Computed values

When lithium silver copper selenide (LiAgCu2Se2) (space group P4mm) is calculated with r²SCAN, the magnetic moment per atom is 0.00 Bohr magnetons per atom.

We ran PET-OMat-S+D3(BJ) (machine-learned potential) on sphalerite-type CdTe and found that its volume is 34.7 A^3/atom. As measured, it has a volume of 34.01 Å³/atom (diffraction).

When Ga2Al2P3As (space group P3m1) is calculated with GGA-PBEsol, the formation energy per atom is -0.44 eV atom⁻¹.

When rock-salt ZnO is calculated with GGA-PBE, the volume is 10.1 A^3/atom. As measured, ZnO (P63mc) has a volume of 11.90 Å³/atom (293 K, diffraction).

When C15 NaPt2 (space group Fd-3m) (at 2.5 GPa) is calculated with MACE-MPA-0 (machine-learned potential), the Hill shear modulus is 62.99 GPa, the Hill-averaged Young's modulus is 163.7 GPa, the c11 is 196.5 GPa, the c12 is 105.4 GPa, the c44 is 78.33 GPa and the Poisson's ratio (Voigt–Reuss–Hill average) is 0.299.

We ran GGA-PBE on BSO4F (space group Cc) and found that its density is 2.42 g/cm³, its energy relative to competing phases is 3 meV atom⁻¹ and its cohesion energy is 5.00 eV atom⁻¹.

When sodium tin fluoride (Na2SnF6) (space group P42/mnm) is calculated with r²SCAN+rVV10 (remark: without LO-TO splitting), the ω_max(Γ) is 605 1/cm.

We ran rev-vdW-DF2 on potassium magnesium hydride (KMgH3) (space group Pm-3m) and found that its volume is 12.7 A^3/atom. Experimentally, it has a volume of 13.04 Å³/atom (diffraction).

When lithium copper oxide (LiCuO) (space group I4/mmm) is calculated with r²SCAN, the density is 4.26 g/cm³ and the cohesion energy is 4.07 eV atom⁻¹.

We ran HSE on lithium manganese iron oxide (LiMn2FeO4) (space group Pmn21) and found that its magnetic moment per atom is 0.62 Bohr magnetons per atom.

We ran r²SCAN on H|Si2|Cl at −2.8% strain with 12×10¹² electrons per cm² and found that its electric-field-induced change in E_g is -27 meV and its capacitance equivalent thickness is 1.67 nm.

We ran GGA-PBE on intermetallic Li4Y3Ga4 (space group Immm) and found that its density is 4.30 g/cm³, its energy relative to competing phases is 63 meV atom⁻¹, its cohesion energy is 3.07 eV atom⁻¹ and its D(E_F) is 0.96 per eV per atom.